| Crystal | Symmetry | System | Method | Remark | Result | measured |
|---|---|---|---|---|---|---|
| a-ZrO2 covered by crystalline Ir3Hf, interfacial oxygen 4.5 nm⁻² | - | - | r2SCAN with HSE06 band edges | a learned potential made the glass; doubtful | Schottky barrier height for holes 3.157 eV | - |
| tetragonal Au3Rh3Sc2 | #99 | spin-orbit: if heavy | Eliashberg theory (on r2SCAN's linear response, with PBEsol's spin-orbit correction) | - | superconducting critical temperature Tc (isotropic Migdal–Eliashberg, r2SCAN, with any spin–orbit coupling correction) 0.2 K; anisotropic Eliashberg Tc with the r2SCAN functional (incl. SOC correction, if any) 0.3 K; λep (r2SCAN, with any SOC correction) 0.39; logarithmic average phonon frequency ω_log in r2SCAN, including any spin-orbit correction 15.3 meV; r2SCAN electronic specific heat coefficient γ, including any spin-orbit correction 21.31 mJ/(mol K²); r2SCAN London penetration depth λL in the clean limit, including any SOC correction 64 nm | - |
| orthorhombic Br3ITl2 | #72 | - | r2SCAN+rVV10 | - | average QTAIM atomic volume of Tl 32.4 Å3; average QTAIM atomic volume of I 41.0 Å3; average QTAIM atomic volume of Br 38.1 Å3 | - |
| CaIr3Si7 | R-3c | dilute Mn solute | r²SCAN | it replaces Ca | E_sol at the solubility limit 0.80 eV; relaxation volume ΔV_rel -6.1 Å³ per solute atom; magnetic moment m of the solute 4.2 μ_B | - |
| monoclinic C3CrLa2W | #8 | - | r²SCAN | - | maximum integrated spin magnetization within an atomic sphere 1.62 μ_B | - |
| rhombohedral Al2MgSe4 | #166 | - | r2SCAN+rVV10 shifted to the HSE06 gap | - | theoretical absorption onset energy minus bandgap 1.08 eV; absorption threshold for vertical transitions at α = 10 μm⁻¹ 4.19 eV; coefficient of direct absorption for 589 nm light 0.13 per μm; photovoltaic efficiency limit of a 0.5 μm film from direct optical transitions 8.0 % | - |
| orthorhombic CuLaZn | #51 | - | r²SCAN | - | B0 62 GPa | - |
| tetragonal AgF6K2Mg | #123 | - | r²SCAN | - | average volume per atom 15 Å³ per atom | - |
| orthorhombic Cl6Na4Sr | #63 | - | r²SCAN | - | average QTAIM atomic volume of Na 9.1 Å3; average QTAIM atomic volume of Sr 18.9 Å3; average QTAIM atomic volume of Cl 34.2 Å3 | - |
| triclinic C10H9NO3S | #2 | - | r2SCAN+rVV10 | - | Vzz(N) -9.50 ×10²¹ V/m²; electric field gradient asymmetry η at the nitrogen nucleus 0.18; magnitude of the N quadrupole coupling constant 4.69 MHz; highest ν_NQR(N) 3.73 MHz; Vzz(S) 5.61 ×10²¹ V/m²; electric field gradient asymmetry η at the sulfur nucleus 0.24 | - |
| tetragonal Au2Si2Y | #139 | +6.75% shear strain between [110] and [001] | LDA | - | softest optical mode frequency at q = 0 (negative if unstable) 59.43 1/cm | - |
| BaSnSSe | Pmm2 | - | WC | - | theoretical Eg (direct) 0.543 eV | - |
| RbSmS2 | R-3m | - | r2SCAN+rVV10 shifted to the HSE06 gap | 4f levels left out | absorption threshold for vertical transitions at α = 1 μm⁻¹ 3.72 eV; theoretical absorption onset energy minus bandgap 0.58 eV; absorption threshold for vertical transitions at α = 10 μm⁻¹ 3.80 eV; coefficient of direct absorption for 589 nm light 0.00 per μm; photovoltaic efficiency limit of a 0.5 μm film from direct optical transitions 0.4 % | - |
| monoclinic monopotassium phosphoramidate | #14 | at 300 K | r²SCAN | - | cubic force at classical thermal amplitudes (% of harmonic) 16 | - |
| orthorhombic cesium lead fluoride | #63 | - | HSE06 | - | average volume per atom 24 Å³ per atom | CsPbF3 (Pm-3m): volume = 22.12 Å³/atom (diffraction) |
| cubic Al5CuSe8 | #216 | at 300 K | r²SCAN | - | κL 5.6 W m-1 K-1; monoisotopic lattice thermal conductivity 5.7 W m-1 K-1; lattice thermal conductivity including grain-boundary scattering (100 nm grains) 3.1 W m-1 K-1; phonon thermal diffusivity Dph 3.1 mm²/s; CV per unit volume 1.82 MJ/(m³ K); anharmonic phonon line width in % of frequency (heat-capacity-weighted average) 2.1 | - |
| orthorhombic Au4Ga4Sc3 | #71 | - | r²SCAN | - | average volume per atom 18 Å³ per atom | - |
| rhombohedral Ba4Nb2O12W | #160 | - | r²SCAN | - | average QTAIM atomic volume of Ba 21.7 Å3; average QTAIM atomic volume of Nb 9.2 Å3; average QTAIM atomic volume of W 8.9 Å3; average QTAIM atomic volume of O 13.2 Å3 | - |
| La3SnN2 | I4/mmm | at 1 GPa | AM05 | - | average volume per atom 24 Å³ per atom | - |
| monoclinic C16H8F4N2S2 | #14 | V_N center | r2SCAN+rVV10 with HSE06 band edges | - | (+/0) charge transition level above the VBM 0.10 eV; (+/0) charge transition level below the CBM 3.71 eV; (0/−) charge transition level above the VBM 2.73 eV; (0/−) charge transition level below the CBM 1.07 eV | - |
| monoclinic InK3La2S6 | #12 | - | r2SCAN+rVV10 shifted to the HSE06 gap | - | absorption threshold for vertical transitions at α = 1 μm⁻¹ 3.09 eV; theoretical absorption onset energy minus bandgap 0.15 eV; absorption threshold for vertical transitions at α = 10 μm⁻¹ 3.29 eV; coefficient of direct absorption for 589 nm light 0.00 per μm; photovoltaic efficiency limit of a 0.5 μm film from direct optical transitions 3.4 % | - |
| monoclinic MnCmOTe2 | #12 | - | r²SCAN | - | ρλ product along the least favorable axis 69.5 ×10⁻¹⁶ Ω m²; spin polarization of the current 71 % | - |
| MgAl2Te2Se2 | C2 | - | r2SCAN+rVV10 | - | C44 29.5 GPa; C55 14.8 GPa; C66 27.9 GPa; C15 -2.4 GPa; C25 -0.6 GPa; C35 1.3 GPa | - |
| americium oxybromide | - | nanosheet | HSE06 | doubtful | electron affinity 4.6 eV | - |